First-principles data

r²SCAN gives Zr3RhCu2 (space group P4/mmm) a volume of 17 Å³/atom.
rVV10 predicts that C6H6IN (space group P21/m, #11) has a volume of 12 Å³/atom.
PBEsol gives NaScSi2O6 (space group C2/c) a volume of 11 Å³/atom. When it is measured, the volume is 11.38 Å³/atom (diffraction).
r²SCAN gives Y2Ru4IrB4 (space group Fmmm, #69) a volume of 14 Å³/atom.
r²SCAN predicts that YCu4Al (space group Cmmm, #65) has a volume of 15 Å³/atom.
r2SCAN+rVV10 predicts that RbCdIn2Cl5 (space group I4/mcm, #140) has a volume of 28 Å³/atom.
Stillinger-Weber (force field) gives wurtzite CdSe (space group P63mc) (-1% biaxial strain in the (0001) plane) a volume of 27 Å³/atom. In experiments on unstrained CdSe (P63mc), the volume is 28.05 Å³/atom (diffraction).
r2SCAN+rVV10 gives C38H32As2 (space group C2, #5) a volume of 10 Å³/atom.
HSE06 predicts that Mg4SiGeO8 (space group F-43m, #216) has a volume of 10 Å³/atom.
r²SCAN predicts that Fe2CuAl3 (space group P4/mmm) has a volume of 12 Å³/atom.
HSE06 gives Mg2SnGeSb4 (space group I-4) a volume of 33 Å³/atom.
PBEsol gives InPd6Te (space group P4/mmm) a volume of 16 Å³/atom.
r²SCAN gives GaIr2O6 (space group P321, #150) a volume of 10 Å³/atom.
MS-PBEl gives L12 CrNi3 (space group Pm-3m) (+1% uniaxial strain along [001]) a volume of 11 Å³/atom.
PET-OMAD-S (machine-learned potential) gives Sc2YN3 (space group P21/m, #11) a volume of 12 Å³/atom.
r²SCAN gives Pt2AuO6 (space group Pnnm, #58) a volume of 11 Å³/atom.
r2SCAN+rVV10 gives GaReI6 (space group P21/m, #11) a volume of 43 Å³/atom.
r²SCAN predicts that Y4Co3Al16 (space group P4/mmm, #123) has a volume of 17 Å³/atom.
mBEEF predicts that BaCu2 (space group P6/mmm, #191) has a volume of 25 Å³/atom.
r²SCAN predicts that the random-alloy phase of V0.5Sc0.5Ni2Sn (space group Fm-3m, #225) has a volume of 14 Å³/atom.
MACE-MPA-0 (machine-learned potential) predicts that BiSbO2Se (space group Cmmm) (-2.25% biaxial strain in the (001) plane) has a volume of 18 Å³/atom.
r2SCAN+rVV10 gives Pb3Sb2O8 (space group C2/m) (+1.5% biaxial strain in the (001) plane) a volume of 16 Å³/atom.
LDA predicts that GeBr2 (germanium dibromide) (space group P-3m1, #164) has a volume of 27 Å³/atom. In the lab, GeBr2 (P21/c) shows a volume of 30.49 Å³/atom (diffraction).
r2SCAN+U+rVV10 predicts that BaCa2MnCl8 (space group P2/m, #10) has a volume of 28 Å³/atom.
HISS predicts that La2Rh4CuBi3 (space group P-4m2, #115) has a volume of 22 Å³/atom.
MS2 gives LiAlO2 (space group P63/mmc) a volume of 10 Å³/atom. Experiment gives LiAlO2 (P41212) a volume of 10.52 Å³/atom (diffraction).
HSE06 gives NaHSeO4 (sodium hydrogen selenate) (space group I-4, #82) a volume of 12 Å³/atom. Experiment gives NaHSeO4 (P21/c) a volume of 13.01 Å³/atom (diffraction).
r²SCAN gives MnAuAsO (space group P4/nmm) a volume of 19 Å³/atom.
r²SCAN gives Zn4V2O9 (space group P21, #4) a volume of 12 Å³/atom. Measurements on it find a volume of 12.17 Å³/atom (diffraction).
r²SCAN predicts that Sc2Pd3Zn4 (space group C2/m) has a volume of 16 Å³/atom.
r²SCAN predicts that Zr2Ni4InAl (space group P-3m1, #164) has a volume of 15 Å³/atom.
r²SCAN gives La4Ni5Cu2 (space group P2/m, #10) a volume of 20 Å³/atom.